{"compound": "(110)-oriented ScFeAl2 surface", "space_group": "#123", "system": "8.3 Å film", "method": "rMS-RPBEl", "density of electronic states g(E) within roughly 0.2 eV on either side of the Fermi level [states/eV per atom]": 0.667, "spin polarization near EF [%]": -0.52, "largest local magnetic moment (spin contribution) [μ_B]": 2.332}
{"compound": "MgTe", "space_group": "#194", "experiment": "MgTe (F-43m): band gap 3.5 eV (quoted in the Experimental column of Table 1); MgTe (phase not stated): band gap 3.5 eV (approximate value)", "method": "HSE06", "calculated Eg (direct) [eV]": 1.33, "calculated SOC-corrected band gap [eV]": 1.22}
{"compound": "K3NiO2", "space_group": "#92", "method": "r²SCAN", "compression modulus [GPa]": 27}
{"compound": "ordered Ta0.5Nb0.5Al3", "space_group": "#123", "system": "on the lattice of TaNbW6", "method": "HSE06", "density of electronic states g(E) within roughly 0.2 eV on either side of the Fermi level [states/eV per atom]": 0.848}
{"compound": "wolframite InTaO4", "space_group": "P2/c", "method": "r²SCAN", "low-frequency dielectric constant": 17.0}
{"compound": "a-B0.42Al0.39Ba0.19O1.41", "method": "r²SCAN+rVV10", "remark": "a learned potential made the glass", "isochoric specific heat capacity from harmonic phonons at 100 K [J/(g K)]": 0.246, "isochoric specific heat capacity from harmonic phonons at 150 K [J/(g K)]": 0.353, "isochoric specific heat capacity from harmonic phonons at 200 K [J/(g K)]": 0.442, "isochoric specific heat capacity from harmonic phonons at 250 K [J/(g K)]": 0.518, "isochoric specific heat capacity from harmonic phonons at 300 K [J/(g K)]": 0.582, "isochoric specific heat capacity from harmonic phonons at 400 K [J/(g K)]": 0.678}
{"compound": "MgB9N", "space_group": "#166", "system": "electron transport", "method": "r²SCAN + SOC", "maximum power factor divided by relaxation time at 300 K [×10¹⁰ W/(m K² s)]": 8.7, "maximum power factor divided by relaxation time at 600 K [×10¹⁰ W/(m K² s)]": 30, "maximum power factor divided by relaxation time at 900 K [×10¹⁰ W/(m K² s)]": 58}
{"compound": "film of PtSi on GaP (100)", "method": "r²SCAN", "interface energy [J/m^2]": 0.812}
{"compound": "Au3SnBi3", "space_group": "R-3", "method": "r²SCAN+rVV10", "R(450 nm) [%]": 66, "R(550 nm) [%]": 69, "R(633 nm) [%]": 69, "R(650 nm) [%]": 69}
{"compound": "Ca5Bi3O12", "space_group": "#189", "method": "r²SCAN", "remark": "metallic, and in good metals electrons carry most of the heat", "K/G": 1.83, "longitudinal wave velocity [km s⁻¹]": 5.48, "transverse elastic wave velocity vt [km s⁻¹]": 3.08, "average elastic wave velocity vm [km s⁻¹]": 3.43, "θD [K]": 425, "minimum lattice thermal conductivity [W/m-K]": 1.1}
{"compound": "GaAl2As3", "space_group": "#156", "system": "+1% biaxial strain in the (10-10) plane", "method": "GFN1-xTB (tight binding)", "V/N [Å³ per atom]": 22.7}
{"compound": "CsC2O2", "space_group": "C2/m", "system": "(100) surface, ending in Cs over 2 O, from the bulk band edges", "method": "HSE06", "CBM depth below vacuum [eV]": 0.38}
{"compound": "Si9C7", "space_group": "#160", "system": "at 0.5 GPa", "method": "r²SCAN+rVV10", "remark": "doubtful", "density of electronic states g(E) within roughly 0.4 eV on either side of the Fermi level [states/eV per atom]": 0.209}
{"compound": "Rh2SbAs", "space_group": "Pmn21", "method": "r²SCAN", "R(450 nm) [%]": 47, "R(550 nm) [%]": 51, "R(633 nm) [%]": 52, "R(650 nm) [%]": 52}
{"compound": "Li4Ca2MgSi2N6", "space_group": "#12", "system": "P dopant on a Si site (P_Si)", "method": "r²SCAN with HSE06 band edges", "remark": "further charges may be stable", "E(+1/−1) - E_VBM [eV]": 3.55, "E_CBM - E(+1/−1) [eV]": 1.04}
{"compound": "MgZr2Al3", "space_group": "#166", "method": "r²SCAN", "bulk resistivity times mean free path along the axis where the product is largest [×10⁻¹⁶ Ω m²]": 27.0}
{"compound": "Zn2(TeO3)Br2", "space_group": "#56", "method": "r²SCAN+rVV10", "tellurium electric field gradient (Vzz) [×10²¹ V/m²]": -45.9, "ηQ(Te)": 0.10}
{"compound": "Hf2CoNi3Si4", "space_group": "#8", "system": "+0.75% shear strain between [001] and [010]", "method": "PBEsol", "density of electronic states g(E) within roughly 0.2 eV on either side of the Fermi level [states/eV per atom]": 0.681, "energy relative to the unstrained structure [meV per atom]": 0.191, "stress in shear [GPa]": 0.620}
{"compound": "SrCdGeCl6", "space_group": "#102", "method": "r²SCAN+rVV10", "convex hull distance ΔE_hull [meV per atom]": 78, "cohesive energy [eV per atom]": 3.39, "volumetric mass density [g/cc]": 3.22}
{"compound": "ordered InAs0.5P0.5", "space_group": "#122", "system": "temperature: 300, mass of: In, mass: 70.6", "method": "Boltzmann equation in r²SCAN+rVV10, with In's mass set to 70.6", "average lattice thermal conductivity at 300 K (BTE, r2SCAN) with the atomic mass of one element changed [W/m-K]": 23.35, "lattice thermal conductivity along the most conductive direction at 300 K (BTE, r2SCAN, atomic mass of one element changed) [W/m-K]": 23.77, "lattice thermal conductivity along the least conductive direction at 300 K (BTE, r2SCAN, one element's atomic mass modified) [W/m-K]": 22.50, "ratio of κph along the most conductive direction to that along the least conductive at 300 K with one element assigned a different mass (Boltzmann transport, r²SCAN meta-GGA)": 1.06, "isotopically pure average lattice thermal conductivity at 300 K (r2SCAN, BTE, one element's mass changed) [W/m-K]": 23.37, "mean fractional linewidth ⟨Γ/ω⟩ at T = 300 K from the phonon BTE (r2SCAN, one element assigned a different mass) [%]": 0.88}
{"compound": "Li4RhH4", "space_group": "#87", "method": "r²SCAN", "ωp [eV]": 4.01, "Fermi velocity vF (rms) [×10⁵ m/s]": 6.60, "resistivity–mean free path product (ρλ) [×10⁻¹⁶ Ω m²]": 20.5, "ωp,min [eV]": 3.46, "maximum plasma frequency [eV]": 4.93, "ρ × λ (best axis) [×10⁻¹⁶ Ω m²]": 14.9}
{"compound": "Heusler Ni2TiIn", "experiment": "formation enthalpy -114 kJ/mol (298 K, direct reaction calorimetry)", "method": "r²SCAN", "E_f [eV per atom]": -0.37}
{"compound": "Ti6TaSn", "space_group": "#38", "method": "r²SCAN", "density of states at the Fermi level [per eV per atom]": 1.05}
{"compound": "TlCa2AcTe4", "space_group": "#10", "method": "r²SCAN+rVV10", "density-of-states mass of conduction electrons [m0]": 0.76, "electron effective density of states (Nc) at 300 K [per cm³]": 1.7e+19, "E_CB2 − E_CB1 [eV]": 1.67, "hole effective mass [m0]": 0.69, "density-of-states mass md* for holes [m0]": 1.4, "hole effective density of states (Nv) at 300 K [per cm³]": 3.9e+19}